With hybrid DFT (HSE06), we obtain for Ga(SO4)(OH) (C2/c) a calculated electronic band gap of 6.25 eV. Calculations on bismuth metaphosphate (P2_1/c, No. 14) (600 K) with DFT (r2SCAN) yield a phonon thermal conductivity in the a direction inside one 100 nm grain of 0.89 W/m·K, a phonon thermal conductivity in the b direction inside one 100 nm grain of 1.2 W/m·K and a c-axis lattice thermal conductivity of a single 100 nm grain of 0.88 W/m·K. With DFT (r2SCAN), we obtain for boron carbide (C2, No. 5) an ε_elec from r2SCAN of 6.81. Calculations on Y2IrSe (R-3m, No. 166) with DFT (r2SCAN) yield a ρλ product along the least favorable axis of 18.7 ×10⁻¹⁶ Ω m². With DFT (r2SCAN), we obtain for a neutral V vacancy in CaV2O6 (C2/m) (V-rich) a formation energy before relaxation of 17.23 eV and a change in total magnetic moment of 1 μB. With r2SCAN shifted to the HSE06 gap, we obtain for Ac(OH)S (P3m1) a threshold energy for direct absorption of 1 per micrometer of 3.02 eV, a calculated absorption edge offset above E_g of 0.03 eV, a threshold energy for direct absorption of 10 per micrometer of 4.31 eV, an absorption coefficient at 589 nm from direct transitions of 0.00 per μm and a photovoltaic efficiency limit of a 0.5 μm film from direct optical transitions of 4.1 %. With DFT (r2SCAN), we obtain for CeIr2Sn2 (P4/nmm, No. 129) a V/N of 21.6 Å³ per atom. Experiment gives CeIr2Sn2 (P4/nmm) a volume of 20.33 Å³/atom (diffraction). Calculations on C14H16N2O2S (P-1) with r2SCAN+rVV10 yield a C45 of -0.7 GPa, a C46 of 1.9 GPa and a C56 of 1.3 GPa. Calculations on SmTmS3 (Pnma, No. 62) with r2SCAN shifted to the HSE06 gap yield a n(0) of 2.64, a high-frequency dielectric constant of 6.97, a real part of the complex refractive index at 589 nm of 2.85, a long-wavelength birefringence of 0.036, a Δn at 589 nm of 0.029 and a threshold energy for direct absorption of 1 per micrometer of 2.02 eV. With DFT (r2SCAN), we obtain for Ta4Rh5 (I4/mmm, No. 139) a plasma frequency ω_p of 2.93 eV, an rms band velocity at the Fermi level of 2.53 ×10⁵ m/s, a figure of merit ρ_0λ of 16.1 ×10⁻¹⁶ Ω m², a minimum plasma frequency of 2.67 eV, a Drude plasma energy (maximum over directions) of 3.38 eV and a figure of merit ρλ along the optimal transport axis of 12.1 ×10⁻¹⁶ Ω m². With r2SCAN+rVV10, we obtain for MgInBr3 (Pnma) an elastic shear modulus of 11.9 GPa, an elastic modulus of 30.1 GPa, a Poisson ratio (ν) of 0.26, a density of 4.47 g/cm3, a bulk modulus under hydrostatic loading of 20.7 GPa and an A^U of 0.62. With DFT (r2SCAN), we obtain for Ba4Cu2O7 (P21/c) an average Ba vibrational frequency ω_av of 110 cm⁻¹, an average Cu vibrational frequency ω_av of 255 cm⁻¹ and an average O vibrational frequency ω_av of 346 cm⁻¹.